Calculated properties

TiPtAg in No. 129 by AM05 => theoretical VBM–CBM gap 0.00 eV
AgCdInSe3 in Cm by DD-RSH-CAM with spin-orbit coupling => theoretical VBM–CBM gap 1.06 eV
SnIn4Te7 in No. 164 by rVV10 => theoretical VBM–CBM gap 0.00 eV
Sc2GeO4 in No. 227, under 16 GPa by optB88-vdW => theoretical VBM–CBM gap 1.56 eV
C7H9N in No. 43 by M11 => theoretical VBM–CBM gap 10.19 eV
BaCa2MgSi2O8 in No. 164 by HSE06 => theoretical VBM–CBM gap 6.59 eV
B2 thorium monoselenide by HSE06 => theoretical VBM–CBM gap 0.00 eV [experimental value: ThSe (Fm-3m): band gap 0 eV (a metal, no gap)]
Cs2ZnGe3Te8 in P212121, on the r2SCAN+rVV10 structure by r2SCANh => theoretical VBM–CBM gap 1.19 eV [experimental value: band gap 1.07 eV (orthorhombic)]
SrHg4Ge3 in No. 123 by HSE12s+SOC => theoretical VBM–CBM gap 0.00 eV
Ag7Al3 in C2/m by r²SCAN => theoretical VBM–CBM gap 0.00 eV
CoPO4 (cobalt(III) phosphate) in No. 20 by r2SCAN+U => theoretical VBM–CBM gap 1.53 eV
W3TaB4 in Amm2, +3% biaxial strain in the (100) plane, other dimensions held by r²SCAN => theoretical VBM–CBM gap 0.00 eV
MnGa2 in P6/mmm by WC => theoretical VBM–CBM gap 0.00 eV
cubic gallium nitride by DSH => theoretical VBM–CBM gap 3.36 eV [experimental value: band gap 3.3 eV (zincblende, 0 K, direct)]
TeSe2 in No. 164 by HSE06 => theoretical VBM–CBM gap 0.33 eV
Ca3SiO in Imma, -4.5% biaxial strain in the (010) plane, other dimensions held by HSE03 => theoretical VBM–CBM gap 0.00 eV [experimental value: unstrained Ca3SiO (Imma): band gap 0.87 eV (powder, diffuse reflectance)]